Calculated properties

Compound	Symmetry	System	Functional	Result	experiment
rock-salt AgBr	Fm-3m	at 8 GPa	DFT-PBEsol	average linear thermal expansion coefficient at 300 K 12.56 ppm/°C; overall Grueneisen parameter (T = 300 K) 1.761; isobaric heat capacity C_p at T = 300 K 49.66 J/(mol K); S(298.15 K) 92.50 J/(mol K)	AgBr (Fm-3m) at ambient pressure: linear thermal expansion coefficient = 34.1 10⁻⁶/K (295 K, compiled room-temperature measurements), Grüneisen parameter = 2.05 (298 K), heat capacity = 52.38 J/(mol K) (298 K); AgBr (cubic, Fm-3m) at ambient pressure: standard entropy = 107 J/(mol K) (298 K)
RuSe2	Pa-3	at 4.5 GPa	PET-OMAD-S (machine-learned potential)	lowest zone-centre optic mode frequency (negative when imaginary) 135.2 cm^-1; average linear thermal expansion coefficient at 300 K 6.910 ppm/°C; overall Grueneisen parameter (T = 300 K) 1.551; isobaric heat capacity C_p at T = 300 K 68.76 J/(mol K); S(298.15 K) 78.72 J/(mol K)	RuSe2 (Pa-3) at ambient pressure: linear thermal expansion coefficient = 8.87 10⁻⁶/K (powder, 298 K, X-ray diffraction), heat capacity = 69.96 J/(mol K) (powder, 298.15 K, adiabatic calorimetry), standard entropy = 80.07 J/(mol K) (298.15 K, adiabatic calorimetry from 5 K)
MgZrGe	Pnma, orthorhombic	element: Ge	a learned potential, harmonic, at constant volume, on a structure that the potential relaxed and DFT didn't	constant-volume heat capacity C_V at 298 K (MLIP, harmonic approximation) 69.0 J/(mol K)	-
ReSTe	F-43m	-	PET-OMAD-S (machine-learned potential)	lowest zone-centre optic mode frequency (negative when imaginary) 85.88 cm^-1; average linear thermal expansion coefficient at 300 K -0.920 ppm/°C; overall Grueneisen parameter (T = 300 K) -0.126; isobaric heat capacity C_p at T = 300 K 67.92 J/(mol K); S(298.15 K) 92.25 J/(mol K)	-
gamma-TiAl	-	at 4 GPa	PET-OMAD-S (machine-learned potential)	lowest zone-centre optic mode frequency (negative when imaginary) 281.9 cm^-1; average linear thermal expansion coefficient at 300 K 9.969 ppm/°C; overall Grueneisen parameter (T = 300 K) 1.548; isobaric heat capacity C_p at T = 300 K 44.64 J/(mol K); S(298.15 K) 46.00 J/(mol K)	TiAl (δ) at ambient pressure: standard entropy = 52.3 J/(mol K) (298 K); TiAl (L1_0, P4/mmm) at ambient pressure: linear thermal expansion coefficient = 11 10⁻⁶/K
Ir2BeSi	Fm-3m, cubic	-	a learned potential, harmonic, at constant volume, on a structure that the potential relaxed and DFT didn't	constant-volume heat capacity C_V at 298 K (MLIP, harmonic approximation) 86.8 J/(mol K)	-
Re3SnAs6	Fmm2, orthorhombic	element: Sn	a learned potential, harmonic, on a structure that the potential relaxed and DFT didn't	ω_upper/ω_lower of the lowest phonon gap (MLIP, 1 if none) 1; zero-point energy from a machine-learned potential 35.4 meV/atom; vibrational contribution to the entropy at T = 298 K (ML potential) 294 J/(mol K); MLIP-predicted mean tin phonon frequency 159 cm^-1; one-dimensional root-mean-square displacement of tin at 298 K (MLIP) 0.062 angstrom	-
ErPO4	Cmcm, orthorhombic	-	PBEsol, harmonic, at constant volume	isochoric heat capacity at T = 298 K from harmonic lattice dynamics (DFT-PBEsol) 100.8 J/(mol K)	-
Pb2OF2	P4_2/nmc, tetragonal	-	self-consistent phonons (a learned potential corrected by r2SCAN, on DFT's structure as the potential relaxed it when warm)	temperature above which the structure is dynamically stable by SCPH with a machine-learning potential corrected to r2SCAN 0.0 K; static frequency of the softest cell-doubling mode at 300 K (SCPH, r2SCAN-corrected potential) 24 cm^-1; static SCPH frequency of the lowest zone-center optical mode at 300 K using an r2SCAN-corrected MLIP 27 cm^-1; lowest static phonon frequency in the supercell at 300 K (SCPH, r2SCAN-corrected potential) 24 cm^-1; SCPH vibrational entropy S_vib at 300 K (r2SCAN-corrected potential) 177.5 J/(mol K); vibrational free energy at 300 K from SCPH with an r2SCAN-corrected potential -26.8 meV/atom	-
HfScB4	Pmmm	-	PET-OMAD-S (machine-learned potential)	average linear thermal expansion coefficient at 300 K 4.637 ppm/°C; overall Grueneisen parameter (T = 300 K) 1.008; isobaric heat capacity C_p at T = 300 K 99.06 J/(mol K); S(298.15 K) 79.08 J/(mol K)	-
zinc-blende InN	-	-	DFT-PBEsol	average linear thermal expansion coefficient at 300 K 3.860 ppm/°C; overall Grueneisen parameter (T = 300 K) 0.745; isobaric heat capacity C_p at T = 300 K 39.32 J/(mol K); S(298.15 K) 45.84 J/(mol K)	InN (P63mc): standard entropy = 10.4 cal/(mol K) (298.15 K); InN (wurtzite, P63mc): linear thermal expansion coefficient = 3.8 10⁻⁶/K (298 K), heat capacity = 41.87 J/(mol K) (300 K)
SrCu2	P6/mmm, hexagonal	-	PET-OMAD, quasi-harmonic to first order, at constant pressure, on a structure that the potential relaxed and DFT didn't	molar heat capacity C_p at 300 K using a machine-learning force field 74.4 J/(mol K)	-